Simulation summary

| formula | space group | functional | remark | result | observed |
|---|---|---|---|---|---|
| Heusler Co2FeIn | Fm-3m | r²SCAN | - | largest site-resolved magnetic moment 3.06 μB; magnetisation μ0M 1.22 T; magnitude of the spin polarisation P at the Fermi energy 44 %; E(lowest non-FM order) − E(FM) 108 meV per magnetic atom | - |
| GdLiSi2N4 | I-4 | HSE | the magnetic order is undecided | largest site-resolved magnetic moment 6.90 μB; magnetisation μ0M 0.92 T; E(lowest non-FM order) − E(FM) 0.0 meV per magnetic atom | - |
| GdSb17As6S36 | Pm | r2SCAN+rVV10 | the magnetic order is undecided | largest site-resolved magnetic moment 6.98 μB; magnetisation μ0M 0.06 T; E(lowest non-FM order) − E(FM) 0.0 meV per magnetic atom | - |
| CoC4 | Pmmm | r2SCAN+rVV10 | - | largest site-resolved magnetic moment 1.49 μB; magnetisation μ0M 0.00 T; magnitude of the spin polarisation P at the Fermi energy 0.00 %; E(lowest non-FM order) − E(FM) -99 meV per magnetic atom | - |
| copper pyrovanadate | C2 | r2SCAN+U+rVV10 | - | largest site-resolved magnetic moment 0.71 μB; magnetisation μ0M 0.00 T; E(lowest non-FM order) − E(FM) -4 meV per magnetic atom | Cu2V2O7 (Fdd2): ordered moment 0.84 μB (for Cu, 5 K, neutron powder diffraction) |
| ZnFeO2 | Pmc21 | r2SCAN+U | - | largest site-resolved magnetic moment 3.30 μB; magnetisation μ0M 0.00 T; E(lowest non-FM order) − E(FM) -65 meV per magnetic atom | - |
| Fe2ScSbS5 | P21/m | r2SCAN+rVV10 | - | largest site-resolved magnetic moment 3.15 μB; magnetisation μ0M 0.00 T; E(lowest non-FM order) − E(FM) -186 meV per magnetic atom | - |
| TiMn6Al5 | Immm | r²SCAN | - | largest site-resolved magnetic moment 2.24 μB; magnetisation μ0M 0.83 T | - |
| Nb3GaN4 | Pm-3m | r²SCAN | - | largest site-resolved magnetic moment 0.25 μB; magnetisation μ0M 0.00 T; magnitude of the spin polarisation P at the Fermi energy 0.00 %; E(lowest non-FM order) − E(FM) -8 meV per magnetic atom | - |
| GaMn22B6 | F-43m | r²SCAN | - | largest site-resolved magnetic moment 3.51 μB; magnetisation μ0M 0.02 T; magnitude of the spin polarisation P at the Fermi energy 10 % | - |
| pyrophanite (manganese titanate) | R-3 | r2SCAN+U+rVV10 | - | largest site-resolved magnetic moment 4.14 μB; magnetisation μ0M 0.00 T; E(lowest non-FM order) − E(FM) -29 meV per magnetic atom | ordered moment 4.55 μB (trigonal, for Mn, 4.2 K) |
| Ca2FeRhO6 | P21/c | r2SCAN+U | - | largest site-resolved magnetic moment 3.87 μB; magnetisation μ0M 0.00 T; E(lowest non-FM order) − E(FM) -7 meV per magnetic atom | - |
| VRuO5 | Cc | r2SCAN+rVV10 | - | largest site-resolved magnetic moment 1.00 μB; magnetisation μ0M 0.00 T; E(lowest non-FM order) − E(FM) -141 meV per magnetic atom | - |
| SnCoY2O6 | P21/c | HSE06+D3 | - | largest site-resolved magnetic moment 2.62 μB; E(lowest non-FM order) − E(FM) -3 meV per magnetic atom | - |
| Ru2TiO6 | P21/c | r²SCAN | - | largest site-resolved magnetic moment 0.92 μB; magnetisation μ0M 0.00 T; magnitude of the spin polarisation P at the Fermi energy 0.00 %; E(lowest non-FM order) − E(FM) -97 meV per magnetic atom | - |
| FeLi3K2O4 | P21/c | r2SCAN+U | - | largest site-resolved magnetic moment 3.71 μB; magnetisation μ0M 0.00 T; E(lowest non-FM order) − E(FM) -3 meV per magnetic atom | - |
| Nd2ZnIrO6 | P21/c | r²SCAN | 4f moments left out | largest site-resolved magnetic moment 0.45 μB; magnetisation μ0M 0.00 T; E(lowest non-FM order) − E(FM) -3 meV per magnetic atom | ordered moment 2.4 μB (monoclinic double perovskite, for Nd, 4 K, neutron powder diffraction) |
| Cr2CoMgBa2F14 | C2/c | r2SCAN+U | the magnetic order is undecided | largest site-resolved magnetic moment 2.64 μB; magnetisation μ0M 0.00 T; E(lowest non-FM order) − E(FM) -5 meV per magnetic atom | - |
| InZnBa3 | Pmc21 | r²SCAN | the magnetic order is undecided | largest site-resolved magnetic moment 0.07 μB; magnetisation μ0M 0.01 T; magnitude of the spin polarisation P at the Fermi energy 8 % | - |
| Y15Bi16NiO48 | P1 | r²SCAN | the magnetic order is undecided | largest site-resolved magnetic moment 1.91 μB; magnetisation μ0M 0.03 T; E(lowest non-FM order) − E(FM) 0.0 meV per magnetic atom | - |
| copper molybdate | Cmcm | r2SCAN+U+rVV10 | - | largest site-resolved magnetic moment 0.70 μB; magnetisation μ0M 0.00 T; E(lowest non-FM order) − E(FM) -4 meV per magnetic atom | - |
| Cr3Y2Ge | C2 | r²SCAN | - | largest site-resolved magnetic moment 3.37 μB; magnetisation μ0M 0.00 T; magnitude of the spin polarisation P at the Fermi energy 0.00 %; E(lowest non-FM order) − E(FM) -335 meV per magnetic atom | - |
| ScNaTe | I4/mmm | GGA-PBEsol | the magnetic order is undecided | largest site-resolved magnetic moment 0.49 μB; magnetisation μ0M 0.00 T; magnitude of the spin polarisation P at the Fermi energy 0.00 %; E(lowest non-FM order) − E(FM) -1 meV per magnetic atom | - |
| V2ScTe3 | P6322 | r2SCAN+rVV10 | - | largest site-resolved magnetic moment 2.61 μB; magnetisation μ0M 0.17 T; magnitude of the spin polarisation P at the Fermi energy 61 %; E(lowest non-FM order) − E(FM) -27 meV per magnetic atom | - |
| Mg8Hg3PdS12 | P1 | r²SCAN | - | largest site-resolved magnetic moment 0.92 μB; magnetisation μ0M 0.00 T; E(lowest non-FM order) − E(FM) -10 meV per magnetic atom | - |
| Fe2O(SO4)2·8H2O | P-1 | r2SCAN+U+rVV10 | - | largest site-resolved magnetic moment 3.77 μB; magnetisation μ0M 0.00 T; E(lowest non-FM order) − E(FM) -171 meV per magnetic atom | - |
| brownmillerite GaMnCa2O5 | Ima2 | r²SCAN | the magnetic order is undecided | largest site-resolved magnetic moment 3.29 μB; magnetisation μ0M 0.42 T; magnitude of the spin polarisation P at the Fermi energy 100 %; E(lowest non-FM order) − E(FM) 9 meV per magnetic atom | - |
| Cr3CN2 | P-62m | r²SCAN | - | largest site-resolved magnetic moment 0.48 μB; magnetisation μ0M 0.31 T; magnitude of the spin polarisation P at the Fermi energy 30 %; E(lowest non-FM order) − E(FM) 5.8 meV per magnetic atom | - |
| Sc6Fe2In | Immm | r²SCAN | - | largest site-resolved magnetic moment 2.23 μB; magnetisation μ0M 0.08 T; magnitude of the spin polarisation P at the Fermi energy 5 %; E(lowest non-FM order) − E(FM) 12 meV per magnetic atom | - |
| MoNa3O4 | Pmn21 | r2SCAN+U+rVV10 | - | largest site-resolved magnetic moment 0.45 μB; magnetisation μ0M 0.00 T; E(lowest non-FM order) − E(FM) -5 meV per magnetic atom | - |
| Ta5B3 | I4/mcm | r²SCAN | - | largest site-resolved magnetic moment 0.15 μB; magnetisation μ0M 0.00 T; magnitude of the spin polarisation P at the Fermi energy 0.00 %; E(lowest non-FM order) − E(FM) -5 meV per magnetic atom | - |
| In15MoAs16 | Fmm2 | r2SCAN+rVV10 | the magnetic order is undecided | largest site-resolved magnetic moment 1.69 μB; magnetisation μ0M 0.04 T; magnitude of the spin polarisation P at the Fermi energy 84 %; E(lowest non-FM order) − E(FM) 2 meV per magnetic atom | - |